Simulation summary

1. IrCuGa4 (I41/amd): r2SCAN meta-GGA L* 82, redness (a*) 8, b* (CIELAB color) 10, chroma (C*_ab) 13
2. Li2CuI4 (P-42m): HSE06 hybrid DFT max. abs. magnetic moment per Cu atom (within atomic spheres) 0.46 Bohr magnetons
3. Ra2NiBr6 (P21/c, No. 14): r²SCAN+U+rVV10 E_hull 13 meV per atom, volumetric mass density 5.96 g/cc, formation energy E_f calculated with spin–orbit coupling (SOC) -1.877 eV atom⁻¹
4. FeNi6Rh (P-6m2, No. 187): r2SCAN meta-GGA total magnetic moment per atom 1.09 μB/atom
5. Ba3Mg4Si4 (Immm, No. 71): r2SCAN meta-GGA V/N 26.0 Å³/atom
6. MgCdZn2Te4 (R3m): r²SCAN+rVV10 total magnetic moment per atom 0.00 μB/atom
7. NaCuC2 (P4/mmm, No. 123), uniaxial [100] strain of +0.5%: r2SCAN meta-GGA E(ε) − E(0) 0.054 meV per atom, uniaxial stress (tension positive) 0.204 GPa
8. Zr4InN (P2/m, No. 10): r2SCAN meta-GGA Bader partial charge averaged over Zr sites 0.76 e, Bader partial charge averaged over In sites -1.06 e, Bader partial charge averaged over N sites -1.99 e
9. TeBiBr (P3m1, No. 156): rev-vdW-DF2 (remark: without LO-TO splitting) ω_max(Γ) 156 cm^-1 [experiment: highest zone-centre phonon = 152 cm⁻¹ (ambient-pressure layered phase, BiTeI type, single crystal, 300 K, Raman spectroscopy)]
10. alpha-quartz SiO2 (P3221), B on Si's site next to Ga on Si's site: HSE06 hybrid DFT (remark: the host may rearrange around B_Si–Ga_Si(0)) net spin moment at charge 0 0 Bohr magnetons
11. ZnGaON (Pca21, No. 29), mobile holes (h⁺): r²SCAN + SOC thermoelectric power (TEP) at 300 K with doping of 1e+18 per cubic centimetre 607 uV/K, thermoelectric power (TEP) at 300 K with doping of 1e+19 per cubic centimetre 409 uV/K, thermoelectric power (TEP) at 300 K with doping of 1e+20 per cubic centimetre 218 uV/K, thermoelectric power (TEP) at 300 K with doping of 1e+21 per cubic centimetre 72 uV/K
12. C26H18Br2Cl2CuN4O6S2 (P-1): r²SCAN+rVV10 E_hull 362 meV per atom, atomisation energy per atom 4.96 eV atom⁻¹, volumetric mass density 2.05 g/cc